DFT results

Q: What does HSE06 give for the LaPd$_{4}$Ge$_{2}$ (001) surface (space group #136) (film 9.8 angstroms in thickness)?
A: The DOS near E$_{F}$ (about ±0.2 eV) is 0.541 states/eV per atom.

Task: estimate the r2SCAN+rVV10 result for C$_{7}$H$_{14}$Cl$_{2}$N$_{6}$OS$_{2}$ (space group #2).
Answer: electron effective mass at 14° from the b axis 4.1 mₑ and conduction-band effective mass at 6° from the a axis 14 mₑ

Q: What does r2SCAN give for CaLaMg$_{4}$Ir$_{2}$ (space group #38) (remark: metallic, and in good metals electrons carry most of the heat)?
A: The Pugh ratio (K/G) is 2.10, the longitudinal sound velocity is 4.05 km/s, the transverse acoustic velocity is 2.19 km/s, the v$_{m}$ is 2.44 km/s, the Debye temperature θ$_{D}$ is 257 K and the minimal lattice thermal conductivity (k$_{min}$) is 0.59 W/m·K.

Q: What does r2SCAN give for the La$_\text{Zr}$–N$_\text{O}$ pair in zirconium orthosilicate (space group #141)?
A: The metastable (+1/+2) CTL above the VBM is 0.23 eV.

Task: estimate the LDA result for CrSiSe$_{3}$ (space group #148).
Answer: magnetic moment per atom 0.60 μB/atom

Q: What does r2SCAN+rVV10 give for BaAuP (space group #63)?
A: The Pugh ratio (K/G) is 2.00, the longitudinal sound velocity is 3.12 km/s, the transverse acoustic velocity is 1.71 km/s, the v$_{m}$ is 1.91 km/s, the Debye temperature θ$_{D}$ is 189 K and the minimal lattice thermal conductivity (k$_{min}$) is 0.40 W/m·K.

Q: What does PET-OMat-S (machine-learned potential) give for YFeCrSi2 (space group I-4m2)?
A: The c$_{44}$ is 79.94 GPa, the Poisson's ratio (Hill) is 0.266, the polycrystalline longitudinal sound velocity is 6.269 km/s, the aggregate shear-wave velocity V$_{S}$ is 3.539 km/s and the θ$_{D}$ from the mean sound velocity is 467.8 K.

Task: estimate the r2SCAN result for SrGaSnH (space group #156).
Answer: E_above_hull 0.0 meV/atom, cohesive energy of the solid 3.11 eV per atom, crystallographic density D$_{x}$ 5.20 g/cm³ and DFT+SOC formation energy -0.558 eV per atom

Q: What does r2SCAN give for SrSi (space group Immm)?
A: The bulk modulus of elasticity is 44.6 GPa.

Q: What does r2SCAN give for Sc$_{8}$Ni$_{2}$Pt (space group #12)?
A: The saturation magnetization is 0.030 T and the spin polarization at the Fermi level is 19 %.

Q: What does r2SCAN+U+rVV10 give for CuSeO4·5H2O (space group P-1)?
A: The calculated energy gap is 2.85 eV.

Task: estimate the HSE06 result for CuMn$_{2}$Br$_{5}$ (space group #8).
Answer: calculated smallest valence-to-conduction band separation at the same k-point 3.83 eV

Q: What does r2SCAN give for NiRuBe$_{2}$ (space group #225)?
A: The formation energy is -0.34 eV per atom.

Task: estimate the r2SCAN+U result for ZnFeIrO$_{6}$ (space group #163).
Answer: V$_{zz}$(Zn) -4.01 ×10²¹ V/m², η$_{Q}$(Zn) 0.49, unsigned quadrupole coupling constant (QCC) of Zn 11.8 MHz, highest nuclear quadrupole resonance frequency of zinc 3.40 MHz and V$_{zz}$(Fe) 1.07 ×10²¹ V/m²

Q: What does HSE06 with spin–orbit coupling give for mobile electrons in C$_{6}$H$_{6}$AgBF$_{4}$N$_{4}$ (space group #7)?
A: The 300 K Seebeck coefficient when doped to 1e+18 carriers per cubic centimeter is -688 μV/K, the 300 K Seebeck coefficient when doped to 1e+19 carriers per cubic centimeter is -489 μV/K, the 300 K Seebeck coefficient when doped to 1e+20 carriers per cubic centimeter is -290 μV/K and the 300 K Seebeck coefficient when doped to 1e+21 carriers per cubic centimeter is -86 μV/K.

Q: What does r2SCAN+rVV10 give for RbPbAsCl$_{6}$ (space group #149)?
A: The V$_{zz}$(As) is 0.25 ×10²¹ V/m², the η$_{Q}$(As) is 0.00, the unsigned quadrupole coupling constant (QCC) of As is 1.91 MHz, the highest nuclear quadrupole resonance frequency of arsenic is 0.954 MHz, the V$_{zz}$(Cl) is 11.7 ×10²¹ V/m² and the η$_{Q}$(Cl) is 0.61.

Q: What does HSE06 give for O$_\text{i}$ (q = 0) in La$_{4}$Pt (space group #87) (25 atoms/cell)?
A: The DOS near E$_{F}$ (about ±0.4 eV) is 0.958 states/eV per atom.

Task: estimate the HSE06 result for LaBN$_{2}$ (space group #2).
Answer: mean atomic volume 12.6 Å³/atom
In the lab, LaBN2 (P-1) shows a volume of 12.64 Å³/atom (diffraction).

Q: What does r2SCAN give for orthorhombic zinc germanium nitride?
A: The specific heat capacity at 300 K is 0.429 J g⁻¹ K⁻¹.

Q: What does PBEsol give for La2NbAsO8 (space group I-4m2) (+2% biaxial strain in the (100) plane)?
A: The mean atomic volume is 16.0 Å³/atom.

Q: What does r2SCAN+rVV10 with HSE06 band edges give for P4/mbm YB4(100) on F-43m InP(111)B (remark: this method failed a lab check: a barrier's change between two metals on one substrate)?
A: The n-type Schottky barrier height is 0.611 eV and the p-type Schottky barrier height is 0.771 eV.

Q: What does r2SCAN+U+rVV10 give for MnIn$_{2}$SnCl$_{6}$ (space group #148)?
A: The unsigned quadrupole coupling constant (QCC) of Cl is 15.1 MHz and the highest nuclear quadrupole resonance frequency of chlorine is 7.56 MHz.

Task: estimate the r2SCAN+U result for Y$_{4}$CoCr$_{3}$O$_{12}$ (space group #2).
Answer: rms displacement u$_{rms}$ of Y along [100] at T = 298 K 0.064 Å, r.m.s. amplitude of vibration of yttrium parallel to the b axis at 298 K 0.060 Å, root-mean-square displacement of yttrium along the c axis at 298 K 0.065 Å, rms displacement u$_{rms}$ of Co along [100] at T = 298 K 0.052 Å, r.m.s. amplitude of vibration of cobalt parallel to the b axis at 298 K 0.052 Å and root-mean-square displacement of cobalt along the c axis at 298 K 0.050 Å

Task: estimate the r2SCAN result for Zr3N4 (space group Fd-3m).
Answer: electronic part of the relative permittivity (ε$_{el}$) 8.93, phonon contribution to the static permittivity 79.3, index of refraction 2.99, linear birefringence 0.000, normal-incidence reflectivity from ε$_{∞}$ 0.249 and high-frequency polarizability α$_{∞}$ 16.5 Å³ per formula unit
In experiments on Zr3N4 (phase not stated), the refractive index is 3.2.